Calculated properties

[r2SCAN with HSE06 band edges] CuAl3As2Se2 (space group P-4m2), Fe on the Cu site (Fe_Cu): zero-phonon line energy E_ZPL for capture of a hole by the defect with charge 0 = 1.26 eV, Franck–Condon shift for hole capture at charge 0 = 0.09 eV, emission peak energy for radiative hole capture in charge state 0 = 1.17 eV, FWHM at 300 K of the luminescence from hole capture by a centre of charge 0 = 0.16 eV
[DFT-r2SCAN] Cu3PS4 (space group P-43m): average QTAIM atomic volume of Cu = 13.3 Å3, average QTAIM atomic volume of P = 11.9 Å3, average QTAIM atomic volume of S = 21.4 Å3
[HSE06 with spin–orbit coupling] interface of MgSe with Mg0.125Cd0.875S grown on CdS(001): conduction band offset of Mg0.125Cd0.875S with respect to MgSe = -1.092 eV, valence band offset of MgSe with respect to Mg0.125Cd0.875S = -0.106 eV, computed energy gap of MgSe = 3.526 eV, computed energy gap of Mg0.125Cd0.875S = 2.329 eV
[DFT-r2SCAN] SrHf4(PO4)6 (space group R-3): bulk modulus = 64 GPa
[DFT-r2SCAN] AlNbO4 (space group Pbcn), at 300 K: κ_L,a = 7.3 W/mK, κ_ph ∥ b = 3.7 W/mK, κ_ph ∥ c = 7.3 W/mK [experimental value: AlNbO4 (C2/m): thermal conductivity 2 W/(m K) (polycrystal, 90.6% dense, 298 K, laser flash with DSC heat capacity)]
[DFT-HSE06] K3PrDy2O6 (space group C2/m) (remark: 4f levels left out): computed band gap E_g = 5.31 eV
[r2SCAN+rVV10] C6H14ClNO6 (space group P21): pressure coefficient of the band gap dE_g/dP = -45.3 meV/GPa, computed volume deformation potential of the band gap a_V = 0.65 eV, computed V(∂E_g^dir/∂V) = 0.55 eV, bulk modulus (K) = 14.3 GPa
[rVV10] C16H14IN3S2 (space group P1), external pressure of 3 GPa (remark: doubtful): hole effective mass (harmonic mean over directions) = 6.559 mₑ
[r2SCAN+U] hexagonal perovskite BaNiO3 (remark: has imaginary modes): largest imaginary phonon frequency = -18 1/cm, ω_max = 668 1/cm, frequency of the highest longitudinal optical (LO) mode at the Γ point = 668 1/cm
[r2SCAN+U] Na2SrWF8 (space group Pmmm): electron effective mass along the a axis = 0.63 mₑ, electron m* (∥ b) = 44 mₑ
[DFT-r2SCAN] Ag4AlSn (space group P4/mmm): volume = 18.2 Å^3/atom
[DFT-r2SCAN] CrCoRh2 (space group Pmmm): average QTAIM charge of Cr = 0.90 e, average QTAIM charge of Co = 0.33 e, average QTAIM charge of Rh = -0.62 e
[r2SCAN+rVV10] a-AlSiLaOx (Al:Si:La = 65:19:16) (remark: a learned potential made the glass): mass density = 3.72 g/cm3
[r2SCAN with spin–orbit coupling] Ag3BiCd2O6 (space group C2/m), electron carriers (remark: The undoped crystal's own electrons and holes change the coefficient by 10 μV/K or more up to 10¹⁹ per cm³ at 300 K, up to 10²⁰ at 600 K and up to 10²⁰ at 900 K, and the second set's often at heavier doping and lower temperature too. Those values, of which some even have their sign reversed, hang on the overlap, and on giving electrons and holes the same relaxation time. r2SCAN can close a real gap. HSE06 gives these bands a gap of 0.76 eV): maximum S²σ/τ at 300 K = 1.6 ×10¹⁰ W/(m K² s), maximum S²σ/τ at 600 K = 4.4 ×10¹⁰ W/(m K² s), maximum S²σ/τ at 900 K = 7.9 ×10¹⁰ W/(m K² s)
[r2SCAN and r2SCAN+rVV10] ZnBeTe2 (space group I-42d): static k value = 9.4
[r2SCAN+rVV10] Na3Bi3US8 (space group R-3m): size of the Bi NMR quadrupolar coupling C_Q = 60.8 MHz, maximum bismuth nuclear quadrupole resonance (NQR) frequency = 9.81 MHz